[r2SCAN+DMFT at 600 K with a fixed double counting, paramagnetic] L21 GaMnCo₂: PM-state E_gap (DMFT) = 0.0 eV, largest instantaneous local magnetic moment along one axis from DMFT = 3.48 Bohr magnetons, maximum persistent local magnetic moment along one axis in the paramagnetic state (DMFT) = 3.26 Bohr magnetons; vs lab value: band gap 0 eV (L2_1 full Heusler, metallic, no gap)
[PBEsol+DMFT at 600 K, paramagnetic] MoHf₂MnN₂ (P4mm, no. 99), double counting: following, bands: pbesol, kelvin: 600: PM-state E_gap (DMFT) = 0.0 eV, mass renormalisation factor within DMFT = 1.25, DMFT-calculated electronic heat capacity coefficient per f.u. = 6.9 mJ/(mol K²), DMFT local moment m_loc on long timescales = 0.37 Bohr magnetons, instantaneous local moment from dynamical mean-field theory = 1.98 Bohr magnetons
[r2SCAN+DMFT at 600 K with a fixed double counting, paramagnetic] MoMn₂Ge (Fm3̄m, no. 225), double counting: fixed, bands: r2scan, kelvin: 600: PM-state E_gap (DMFT) = 0.0 eV, mass renormalisation factor within DMFT = 1.23, DMFT-calculated electronic heat capacity coefficient per f.u. = 2.9 mJ/(mol K²), maximum persistent local magnetic moment along one axis in the paramagnetic state (DMFT) = 0.11 Bohr magnetons, largest instantaneous local magnetic moment along one axis from DMFT = 1.80 Bohr magnetons
[PBEsol+DMFT at 600 K with a fixed double counting, paramagnetic] Ti₃Hf (P6₃/mmc, no. 194): PM-state E_gap (DMFT) = 0.0 eV, mass renormalisation factor within DMFT = 1.17, DMFT-calculated electronic heat capacity coefficient per f.u. = 11.6 mJ/(mol K²), largest instantaneous local magnetic moment along one axis from DMFT = 1.66 Bohr magnetons, maximum persistent local magnetic moment along one axis in the paramagnetic state (DMFT) = 0.16 Bohr magnetons
[PBEsol+DMFT at 600 K with a fixed double counting, paramagnetic] Ni₅Co₂ (C2/m, no. 12), double counting: fixed, bands: pbesol, kelvin: 600: PM-state E_gap (DMFT) = 0.0 eV, mass renormalisation factor within DMFT = 2.40, DMFT-calculated electronic heat capacity coefficient per f.u. = 156.6 mJ/(mol K²), maximum persistent local magnetic moment along one axis in the paramagnetic state (DMFT) = 1.18 Bohr magnetons, largest instantaneous local magnetic moment along one axis from DMFT = 1.73 Bohr magnetons
[r2SCAN+DMFT at 600 K with a fixed double counting, paramagnetic] ZnPd₂Ni (Fm3̄m, no. 225), double counting: fixed, bands: r2scan, kelvin: 600: PM-state E_gap (DMFT) = 0.0 eV, maximum persistent local magnetic moment along one axis in the paramagnetic state (DMFT) = 0.49 Bohr magnetons, largest instantaneous local magnetic moment along one axis from DMFT = 0.98 Bohr magnetons
[PBEsol+DMFT at 600 K with a fixed double counting, paramagnetic] CoCuCa₂N₂ (Pmmm, no. 47), double counting: fixed, bands: pbesol, kelvin: 600: PM-state E_gap (DMFT) = 0.0 eV, maximum persistent local magnetic moment along one axis in the paramagnetic state (DMFT) = 1.50 Bohr magnetons, largest instantaneous local magnetic moment along one axis from DMFT = 1.80 Bohr magnetons